DFT results

formula, symmetry, system, experimental value, theory, volume [A^3/atom]
Ba2AuP, R-3m, -, -, r²SCAN+rVV10, 35.8
C10H18Br2N4S2Sn, P-1, at 6 GPa, "C10H18Br2N4S2Sn (P-1) at ambient pressure: volume 11.75 Å³/atom (293 K, diffraction)", r²SCAN+D3(BJ), 8.8
MgIr8Al7, Pm-3m, -, -, r²SCAN, 13.5
CsRb3Mg2Sn2, Pm, -, -, r²SCAN, 44.5
Hf3RhSi3, Cmcm, -, -, r²SCAN, 16.4
Hf2InN, P63/mmc, -, -, r²SCAN, 16.7
PtAg3, Pm-3m, -, -, PET-MAD-S 1.6 (machine-learned potential), 16.7
Ag2ZrTeO6, R-3, -, -, r²SCAN, 12.3
cubic SiP2, -, -, volume 15.28 Å³/atom (diffraction), LDA, 15.1
Hf3ZrP4, P3m1, -, -, r²SCAN, 18.1
TlNiVBr6, C2, -, -, r²SCAN+U+rVV10, 30.0
Cu2Co2Al7, C2/m, -, -, PET-OMat-S (machine-learned potential), 13.7